Computed values

formula	symmetry	lab value	theory	K_0 [GPa]
As2 O8 Sr1 Zr1	C2/m, no. 12	-	DFT-r2SCAN	56
Cu1 O6 Sn1 Te1	C2/c, no. 15	-	DFT-r2SCAN	96
Au1 Ga1 Ti1	F-43m, no. 216	-	DFT-HSE06	134
Ca2Cu4SbAs3	P-4m2	-	DFT-r2SCAN	83
PtIrNi2Al4	Pmm2	-	MACE-MPA-0 (machine-learned potential)	194
MgHfRuPt	F-43m	-	DFT-r2SCAN	179
Al4 Ba1 Sr1	Imm2, no. 44	-	DFT-r2SCAN	42
2H-SiC	P63mc	SiC (phase not stated): bulk modulus 221 GPa	DFT-r2SCAN	228
plumbic oxide	I4_1/amd, no. 141	PbO2 (rutile type, P42/mnm): bulk modulus 175 GPa	DFT-r2SCAN	112
In2 P1 Pd6	P-62m, no. 189	-	DFT-r2SCAN	150
As1 Mn1 Pt5	P4/mmm, no. 123	-	DFT-r2SCAN	210
Ca2 In1 Sn1	P2_1/m, no. 11	-	DFT-r2SCAN	39
CrVWO6	P-421m	-	r²SCAN+U	229
corundum-type chromium sesquioxide	-	bulk modulus 234 GPa	vdW-DF2	193
MnP-type ruthenium monoarsenide	-	-	DFT-r2SCAN	188
Au1 Ga1 O2	P6_3/mmc, no. 194	-	DFT-r2SCAN	179